Simulation summary

ZrNbMn4 (F-43m, cubic), spins parallel
functional: r2SCAN meta-GGA
calculated band gap: 0.0 eV

orthorhombic MgGeN2 (Pna21), interstitial N
functional: r2SCAN with HSE06 band edges
transition level below conduction band (+3/+2): 4.10 eV
transition level above valence band (+2/+1): 0.94 eV
transition level below conduction band (+2/+1): 3.20 eV
transition level above valence band (+1/0): 1.53 eV
transition level below conduction band (+1/0): 2.61 eV

Rb4ClBr3 (Pm-3m, cubic)
functional: DFT (PBEsol)
volume: 39 Å³ per atom

CuMoTeO6 (P21212, orthorhombic)
functional: HSE06 hybrid DFT
calculated layer band gap: 3.64 eV

ScZn11Ga (C2/m, monoclinic)
functional: r2SCAN meta-GGA
interband ε2 (3 eV): 24
interband ε2 (5 eV): 3.9

Gd3Ni2 (C2/m)
functional: r2SCAN meta-GGA
elastic constant (C46): 0.9 GPa

GeAsTe glass (atomic ratio Ge:As:Te = 27:36:37)
functional: r2SCAN+rVV10
remark: a learned potential made the glass; this method failed its lab check; its conductivities tend to be low
Allen-Feldman thermal conductivity (600 K): 0.151 W/(m K)

Sc3AlO (Pm-3m, cubic), +3% biaxial strain in the (111) plane
functional: DFT (PBEsol)
density of states within about 0.2 eV of the Fermi level: 0.695 states/eV per atom
energy relative to the unstrained cell: 19.66 meV/atom
mean in-plane stress, positive in tension: 6.233 GPa

Ba3InRh2O9 (P63/mmc, hexagonal)
functional: r2SCAN meta-GGA
remark: elastically unstable
elastic constant (C11): 208 GPa
elastic constant (C12): 78.7 GPa
elastic constant (C13): 82.7 GPa
elastic constant (C33): 245 GPa
elastic constant (C44): -0.7 GPa

Ba7Cr(BO3)6 (P-1)
functional: r2SCAN+U
site moments (Cr): 1.82 μB

Gd2Ti2O5Te2 (I4/mmm, tetragonal)
functional: r2SCAN+rVV10
mean Bader charge (Gd): 1.89 e
mean Bader charge (Ti): 2.28 e
mean Bader charge (O): -1.25 e
mean Bader charge (Te): -1.04 e

SrTiN2 (P4/nmm, tetragonal), Ti-site Cr (CrTi)
functional: r2SCAN with HSE06 band edges
remark: further charges may be stable
emission width at 300 K (electron capture at charge +2): 0.44 eV

brownmillerite Sr2Mn2O5 (Ima2, orthorhombic)
functional: r2SCAN+U shifted to the HSE06 gap
refractive index at long wavelengths: 2.13
electronic permittivity: 4.54
refractive index at 589 nm: 2.46
birefringence at long wavelengths: 0.090
birefringence at 589 nm: 0.332
onset of direct absorption at 1 per μm: 2.16 eV

ScSe2 (C2/m, monoclinic), free carriers (electrons)
functional: r2SCAN+SOC
Seebeck coefficient at 900 K (doping 1e+18 per cm³): -690 μV/K
Seebeck coefficient at 900 K (doping 1e+19 per cm³): -498 μV/K
Seebeck coefficient at 900 K (doping 1e+20 per cm³): -303 μV/K
Seebeck coefficient at 900 K (doping 1e+21 per cm³): -130 μV/K

Mn3WO6 (11-20) (R-3, rhombohedral)
functional: r2SCAN meta-GGA
surface energy: 0.8 J/m²

hexagonal La2O3, F in an interstitial position (F_i)
functional: r2SCAN, against HSE06's band edges
defect's donor level, below the conduction-band bottom: 3.97 eV
defect's acceptor level, above the valence-band top: 1.32 eV
defect's deepest level, from the nearer band edge: 1.32 eV

ScNi3Zn2 (P6/mmm, hexagonal)
functional: r2SCAN meta-GGA
plasma frequency: 4.41 eV
rms Fermi velocity: 4.20 ×10⁵ m/s
resistivity times mean free path: 11.6 ×10⁻¹⁶ Ω m²
lowest plasma frequency: 3.22 eV
highest plasma frequency: 6.13 eV
resistivity times mean free path along best axis: 6.99 ×10⁻¹⁶ Ω m²

ScNi2In2 (P-3m1, trigonal)
functional: r2SCAN meta-GGA
bulk modulus: 108 GPa

V2Ga (Cmcm, orthorhombic)
functional: DFT (PBEsol)
calculated band gap: 0.0 eV

film of hexagonal Zr5Ge3(10-10) on tetragonal InGaSb2(100) [zincblende (110)]
functional: r2SCAN+rVV10 with HSE06 band edges
remark: this method failed a lab check: a barrier's change between two metals on one substrate
electron barrier: 0.02 eV
hole barrier: 0.09 eV

Li4HfRuO6 (C2)
functional: r2SCAN shifted to the HSE06 gap
calculated onset above band gap: 0.20 eV
onset of direct absorption at 10 per μm: 2.30 eV
direct absorption at 589 nm: 4.0 per μm
efficiency of an ideal solar cell 0.5 μm thick by direct absorption: 17.8 %

Ba3Zn5In2O11 (110) (F-43m, cubic), terminated by ZnO2 (out of Zn3InO6), with 2 Ba, O, Zn2InO4 (out of Zn3InO6) and Ba2Zn4In2O8 beneath
functional: r2SCAN meta-GGA
filled surface states above valence top: 0.92 eV
empty surface states below conduction bottom: 0.28 eV
tensile surface stress averaged over directions: -0.1 N/m

CuRh2Se4 (Fd-3m), (100) surface
functional: r2SCAN+rVV10
surface energy: 0.9 J/m²

VO(OH) (Pnma)
functional: r2SCAN+U
electron effective mass: 3.60 electron masses

WMo2Se2Te4 (P-6m2), -4.5% biaxial strain in the (0001) plane, other dimensions held
functional: HSE06 hybrid DFT
calculated smallest direct gap: 1.370 eV

Bi3Al5O12 (Ia-3d, cubic), Al self-interstitial (Al_i)
functional: r2SCAN with HSE06 band edges
remark: further charges may be stable
emission width at 300 K (hole capture at charge +1): 0.66 eV

rutile-type RuO2
functional: HSE06 hybrid DFT
formation energy: -1.1 eV per atom
measured: formation enthalpy = -72.8 kcal/mol (298 K)

Cr6GaAs (R-3, rhombohedral)
functional: r2SCAN meta-GGA
magnetic moment: 0.0 μB per atom

MnWSe4 (P2/c, monoclinic)
functional: PBEsol+DMFT
largest lasting moment of a d shell in the paramagnet: 1.952 μB
largest instantaneous moment of a d shell: 2.596 μB
mass enhancement of the quasiparticles: 3.550

PbPo (F-43m)
functional: PBEsol+SOC
volume: 50 Å³ per atom
measured: PbPo (Fm-3m): volume = 35.77 Å³/atom (diffraction)

BaPt2Zn3 (P6/mmm, hexagonal)
functional: r2SCAN meta-GGA
field gradient Vzz (Ba): 31.1 ×10²¹ V/m²
field gradient's asymmetry (Ba): 0.00
quadrupole coupling size (Ba): 178 MHz
highest NQR line (Ba): 88.9 MHz
field gradient Vzz (Zn): 9.73 ×10²¹ V/m²
field gradient's asymmetry (Zn): 0.34

YCoB (P4/nmm, tetragonal)
functional: r2SCAN+rVV10
unscreened plasma energy of free electrons: 3.90 eV
least unscreened plasma energy over polarisations: 3.74 eV
lowest plasmon: 7.78 eV
sunlight absorbed by an opaque piece: 49 %
daylight through a 10 nm film: 33 %
width of hyperbolic range: 0.00 eV